PtF4 [Fdd2] by r²SCAN -> volume 12.7 Å³/atom; vs measured: volume = 12.71 Å³/atom (293 K, diffraction)
C16H11Cl2NOS [P-1] by r²SCAN+rVV10 -> volume 10.9 Å³/atom
Sc5Ag4Al [P4/mmm] by r²SCAN -> volume 19.8 Å³/atom
WPtNi2 [I-4m2] by GGA-PBEsol -> volume 12.7 Å³/atom
BaNiRh2 [R3m] by r²SCAN -> volume 22.3 Å³/atom
LaLuO<sub>3</sub> [Pnma, no. 62], +2% biaxial strain in the (001) plane by r²SCAN -> volume 15.0 Å³/atom
In<sub>2</sub>ZrCl<sub>6</sub> [P-31m, no. 162], at 3 GPa by rev-vdW-DF2 -> volume 27.1 Å³/atom
tetradymite (Bi2Te2S) [R-3m] by r²SCAN+rVV10 -> volume 31.9 Å³/atom; vs measured: volume = 32.29 Å³/atom (diffraction)
C<sub>46</sub>H<sub>44</sub>N<sub>6</sub>S<sub>2</sub> [P-1, no. 2] by r²SCAN+D3(BJ) -> volume 9.5 Å³/atom
Cs<sub>3</sub>La(AsO<sub>4</sub>)<sub>2</sub> [P-3m1, no. 164] by r²SCAN -> volume 20.2 Å³/atom
Mn [P6/mmm, no. 191] by PET-OMat-S (machine-learned potential) -> volume 10.8 Å³/atom; vs measured: Mn (I-43m): volume = 12.20 Å³/atom (diffraction)
LiTl<sub>2</sub>ZnCl<sub>5</sub> [Cmc2<sub>1</sub>, no. 36] by r²SCAN+rVV10 -> volume 25.3 Å³/atom
MgZn<sub>5</sub>STe<sub>3</sub>Se<sub>2</sub> [Pm, no. 6] by r²SCAN -> volume 25.6 Å³/atom
KOsO<sub>3</sub> [Pm-3m, no. 221] by GGA-PBEsol -> volume 11.6 Å³/atom
α-Na<sub>2</sub>B<sub>4</sub>O<sub>7</sub> by PET-OMat (a learned potential that was trained on PBE), at its own relaxed structure and not DFT's -> volume 11.8 Å³/atom; vs measured: volume = 10.13 Å³/atom (diffraction)
LiAl<sub>5</sub>Sb<sub>5</sub>I [Pmn2<sub>1</sub>, no. 31] by HSEsol -> volume 29.2 Å³/atom
Hg<sub>3</sub>CdS<sub>4</sub> [Pmn2<sub>1</sub>, no. 31] by r²SCAN+rVV10 -> volume 25.5 Å³/atom
CaY<sub>2</sub>SnO<sub>6</sub> [R3, no. 146] by r²SCAN -> volume 13.9 Å³/atom
cubic ZrC by RPBE -> volume 13.2 Å³/atom; vs measured: volume = 12.98 Å³/atom (298 K, diffraction)
TaRu<sub>5</sub>Si<sub>4</sub> [P4/mmm, no. 123], at 2 GPa by r²SCAN -> volume 12.9 Å³/atom
Co<sub>8</sub>Pt [I4/mmm, no. 139], +0.5% uniaxial strain along [110] by MEAM (force field) -> volume 11.7 Å³/atom
In<sub>2</sub>CO [R-3m, no. 166] by MACE-MPA-0 (machine-learned potential) -> volume 15.4 Å³/atom
Nb<sub>2</sub>NiRu [Pmma, no. 51], 2 + 2 superlattice by GGA-PBEsol -> volume 14.6 Å³/atom
SrAg<sub>2</sub>SnSi [I4mm, no. 107] by r²SCAN -> volume 22.8 Å³/atom